composition & method & cell volume [Å³] \\
\hline
Mg2Gd (C15, Fd-3m, Z = 8) & experiment & 625 \\
Ca5P3O12F (P63/m, 42 atoms per cell, diffraction) & experiment & 526 \\